DFT results

- eta-AuSn₄ in Ccce: r²SCAN lattice constant a 6.493 Å, lattice constant b 12.04 Å, lattice constant c 6.535 Å, density 8.737 g/cm³, mean distance to the nearest neighbour 2.892 Å, shortest distance from Au to its first shell of neighbours 2.892 Å [expt.: a = 6.516 Å (298 K, Bond X-ray diffractometry, on the paper's own axes); AuSn4 (η, PtSn4 type, Aea2): density 9.2 g/cm³]
- KNaPrNbO5 in P4/nmm: HSE electronic permittivity 3.20, refractive index 1.79, birefringence 0.049, reflectance below the gap 0.080, electronic polarisability 13.9 Å³ per formula unit
- Cs₂Se₂O₇ in P1, gap: HSE06, wavelength: 589, thickness: 500: r²SCAN theoretical Kane energy of the transition across the least direct gap 0.00 eV
- CuGa₁₂Al₆ in R-3: r²SCAN quadrupole coupling size (Al) 3.84 MHz, highest NQR line (Al) 1.07 MHz